formula  space group  system  functional  remark  result  experimental value
orthorhombic Al2NP  Pmc2_1, No. 26  -  GGA-PBEsol  -  harmonic average of the effective mass of holes over crystal directions 0.439 m_e; Voigt–Reuss–Hill shear modulus 64.12 GPa; E_VRH 164.8 GPa; VRH Poisson's ratio 0.285; estimated Vickers hardness (empirical correlation) 9.681 GPa  -
PrNbO4  C2/c  -  HSE  4f moments left out  magnetic moment 0.0 μB/atom  -
orthorhombic BaCaMnS3  Pnma, No. 62  -  r²SCAN  -  energy above the ground-state hull 69 meV atom⁻¹; cohesive energy 4.66 eV/atom; density ρ 3.72 g/cc  -
inverse spinel Zn2SnO4  P4_122, No. 91  -  r²SCAN  -  pressure coefficient of the highest-frequency mode 5.0 cm-1/GPa; Grüneisen constant of the highest-frequency vibration 1.26; lowest mode gamma of vibrations at 50 cm-1 or higher -0.2; bulk modulus of elasticity 165 GPa  Zn2SnO4 (inverse cubic spinel, Fd-3m): bulk modulus 150 GPa (300 K, high-pressure synchrotron powder XRD)
PbO/MoSeTe heterobilayer  -  -  r2SCAN+rVV10 with HSE06 band edges  -  conduction band offset of PbO with respect to MoSeTe 1.54 eV  -
tetragonal Zr2RuAu  P4/mmm, No. 123  -  r²SCAN  -  occupation n_4d per Zr atom 3.0; occupied Zr 4d band center relative to the Fermi level -2.59 eV; occupation n_4d per Ru atom 7.4; occupied Ru 4d band center relative to the Fermi level -2.83 eV; occupation n_5d per Au atom 9.5; occupied Au 5d band center relative to the Fermi level -5.26 eV  -
monoclinic PtRhSe4  C2/m, No. 12  -  r2SCAN+rVV10  -  main component V_zz of the EFG tensor at Rh 3.58 ×10²¹ V/m²; EFG asymmetry (Rh) 0.21  -
cubic NaBC4N4  Fd-3m, No. 227  -  r²SCAN  -  main component V_zz of the EFG tensor at Na 0.00 ×10²¹ V/m²; main component V_zz of the EFG tensor at B 0.00 ×10²¹ V/m²; main component V_zz of the EFG tensor at C -4.74 ×10²¹ V/m²; EFG asymmetry (C) 0.00; main component V_zz of the EFG tensor at N -8.59 ×10²¹ V/m²; EFG asymmetry (N) 0.00  -
film of Au2Pb on ZnO (000-1)  -  -  r2SCAN with HSE06 band edges  this method failed its lab check  electron Schottky barrier 1.20 eV; hole Schottky barrier 1.30 eV  -
orthorhombic Ti3O  Cmmm, No. 65  -  optPBE-vdW  -  formation enthalpy -1.5 eV/atom  -
Fe3Ir  P4/mmm  -  OFR2  -  magnetic moment 2.2 μB/atom  -
Sr5PbS6  C2/m  -  r2SCAN+rVV10 shifted to the HSE06 gap  -  static index of refraction (electronic only) 2.24; electronic part of the relative permittivity (ε_el) 5.01; refractive index at 589 nm 2.35; birefringence Δn at long wavelengths 0.001; double refraction for 589 nm light 0.001; Abbe no. 16  -
TlAlGeS3  P21/m  Al vacancy, in the growth that favours it most  r2SCAN with HSE06 band edges  further charges may be stable  E_form at the VBM (q = +1) 2.52 eV; E_form at the VBM (q = 0) 1.83 eV; E_form at the VBM (q = -1) 1.84 eV; E_form at the VBM (q = -3) 2.11 eV  -
orthorhombic SrMg6Zn6  Immm, No. 71  -  r²SCAN  -  Bader volume averaged over Sr sites 20.1 Å3; Bader volume averaged over Mg sites 8.6 Å3; Bader volume averaged over Zn sites 28.4 Å3  -
MnPd8Cu2  C2/m  -  r²SCAN  -  stiffness coefficient c11 256 GPa; stiffness coefficient c12 155 GPa; stiffness coefficient c13 103 GPa; stiffness coefficient c22 215 GPa; stiffness coefficient c23 149 GPa; stiffness coefficient c33 262 GPa  -
tetragonal Hg3SnSeTe3  P4/mmm, No. 123  -  r²SCAN  -  volume 28 A^3/atom  -
Ag2BiScSe4  P2/m  holes  r2SCAN + SOC  The undoped crystal's own electrons and holes change the coefficient by 10 μV/K or more up to 10¹⁸ per cm³ at 600 K and up to 10¹⁹ at 900 K, and the second set's often at heavier doping and lower temperature too. Those values hang on the gap, and on giving electrons and holes the same relaxation time. r2SCAN usually makes a gap too narrow. HSE06 gives these bands a gap of 0.70 eV  peak thermoelectric power factor per relaxation time at 300 K 22 ×10¹⁰ W/(m K² s); peak thermoelectric power factor per relaxation time at 600 K 51 ×10¹⁰ W/(m K² s); peak thermoelectric power factor per relaxation time at 900 K 75 ×10¹⁰ W/(m K² s)  -
orthorhombic TlYZnS3  Cmcm, No. 63  -  r²SCAN  -  m_h* along c 0.69 m_e; hole mass along the a-axis 0.91 m_e; m_h* along b 1.8 m_e  -
CaIn2O4  P4122  -  the study of doping limits (r2SCAN, against HSE06's band edges)  -  E_F − E_V at the p-type doping limit 2.33 eV; n-type Fermi-level pinning position below the conduction band edge -0.63 eV  -
film of Os on ZnS (110)  -  -  r2SCAN with HSE06 band edges  this method failed a lab check: a barrier's change between two contacts on one III–V crystal; this method failed a lab check: a barrier's change between two nitrides or other such compounds on Si or Ge  electron Schottky barrier 1.18 eV; hole Schottky barrier 2.18 eV  -
AgPdO(AsO4)  C2/c  -  r²SCAN  -  elastic shear modulus 36.4 GPa; elastic modulus (E) 98.3 GPa; Poisson's ratio ν 0.35; density ρ 6.24 g/cc; bulk modulus B 105 GPa; universal anisotropy index (5G_V/G_R + K_V/K_R − 6) 1.8  -
monoclinic Co3Ni4Rh  C2/m, No. 12  -  r2SCAN + SOC  -  magnetocrystalline anisotropy coefficient 1.93 MJ/m³; E_MAE 0.15 meV per magnetic atom; magnetic anisotropy field H_K 3.9 T; dimensionless magnetic hardness (κ) 1.26; theoretical maximum energy product 306 kJ/m³; net spin magnetization 1.24 T  -
tetragonal VPdCu  P4/nmm, No. 129  -  r2SCAN + SOC  -  μ_orb of V (spins ∥ c) -0.001 μB; V orbital moment for magnetization along the a axis -0.003 μB  -
rhombohedral KTlSr2Br6  R3, No. 146  -  r2SCAN+rVV10  -  occupation n_3p per K atom 6.0; occupied K 3p band center relative to the valence band maximum -12.08 eV; occupation n_6s per Tl atom 2.0; occupied Tl 6s band center relative to the valence band maximum -3.12 eV; occupation n_6p per Tl atom 0.8; occupation n_4p per Br atom 5.7  -
rhombohedral K3Cr3TaSe8  R-3m, No. 166  -  r2SCAN+rVV10  -  magnitude of the Cr spin magnetic moment with spin-orbit coupling 3.04 μB; magnitude of the Ta spin magnetic moment with spin-orbit coupling 0.50 μB; total spin magnetization with SOC 9.97 μB per formula unit  -
orthorhombic ordered PbMg0.5Zn0.5S2  Pmmm, No. 47  -  HSE  -  DOS within ~0.2 eV of E_F 0.069 states/eV per atom  -
U2MnCo3Si4  P-4m2  -  HSE  -  calculated E_gap 0.0 eV  -
tetragonal Sc2Pd9Sn  P4/mmm, No. 123  -  r²SCAN  -  CIELAB lightness L* 81; colour parameter a* -2; CIELAB b* (+ yellow, − blue) -6; chroma in the CIE L*a*b* colour space 6  -
Fm-3m Ac(100) on P-42m AgIn5Se8(001)  -  -  r2SCAN+rVV10  this method failed a lab check: work of separation  work of separation per unit area 3.01 J/m²  -
monoclinic Ca3Au2In4  C2/m, No. 12  -  r²SCAN  -  spectral width of the hyperbolic regime 0.00 eV; mean interband ε″ (800–2500 nm) 28  -
tetragonal Fr2MnH5  I4mm, No. 107  -  r2SCAN + SOC  -  magnetocrystalline anisotropy coefficient 0.47 MJ/m³; E_MAE 0.57 meV per magnetic atom  -
YOS  Cmce  at 600 K  r²SCAN  -  lattice contribution to the thermal conductivity 3.4 W m⁻¹ K⁻¹; monoisotopic lattice thermal conductivity 3.4 W m⁻¹ K⁻¹; lattice contribution to the thermal conductivity with 100 nm grains 3.0 W m⁻¹ K⁻¹; phonon thermal diffusivity 1.4 mm²/s; volumetric heat capacity at constant volume 2.38 MJ/(m³ K); heat-capacity-weighted phonon–phonon linewidth in per cent of frequency 4.2  -